Computed values

With DFT (PBEsol), we obtain for AlAg2Ca2 (Immm) a DOS within ~0.2 eV of EF of 0.469 states/eV per atom, an isotropic shear modulus μ (Hill approximation) of 24.15 GPa, a modulus of elasticity (Hill average) of 63.01 GPa, a ν (Hill average) of 0.305, a longitudinal sound speed in the polycrystalline material of 4.321 km s⁻¹ and a polycrystalline transverse sound velocity of 2.291 km s⁻¹.

With DFT (r2SCAN), we obtain for ZnRu3 (Imm2) a DOS within ~0.2 eV of EF of 0.950 states/eV per atom and an average vF of 3.144 10⁵ m/s.

With r²SCAN+rVV10, we obtain for Fe3Ge (Pm-3m) a DOS within ~0.2 eV of EF of 0.458 states/eV per atom, an average vF of 4.875 10⁵ m/s, a spin polarisation in the vicinity of the Fermi level of 4.49 % and a largest local spin magnetic moment μ_spin of 2.617 μ_B. When it is measured, the ordered moment is 2.2 μB (for Fe, magnetization and Mossbauer spectroscopy).

Calculations on Al8Mo (I4/mmm) with r²SCAN+D3(BJ) yield a DOS within ~0.2 eV of EF of 0.465 states/eV per atom.

Calculations on TiSnPtSe6 (P3m1) with rev-vdW-DF2 yield a DOS within ~0.2 eV of EF of 0.234 states/eV per atom.

Calculations on Ni3Au3Sn2 (Pm) (+1.6% biaxial strain in the (001) plane, other dimensions held) with DFT (PBEsol) yield a DOS within ~0.2 eV of EF of 0.547 states/eV per atom, a strain energy per atom of 7.319 meV/atom and a mean in-plane stress σ∥ (positive = tensile) of 4.641 GPa.

With WC, we obtain for Al2PtNb (P4/mmm) (+1.5% strain along [001], no Poisson relaxation) a DOS within ~0.2 eV of EF of 0.464 states/eV per atom, an average vF of 4.247 10⁵ m/s, a strain energy per atom of 2.075 meV/atom and a uniaxial tensile stress (negative in compression) of 2.747 GPa.

Calculations on Cu4RhCa (F-43m) (with the lattice vectors of CaAgCu4) with DFT (PBEsol) yield a DOS within ~0.2 eV of EF of 0.425 states/eV per atom, a Drude plasma energy ħω_p averaged over directions of 3.342 eV and a ρ0λ averaged over transport directions of 16.52 10⁻¹⁶ Ω m².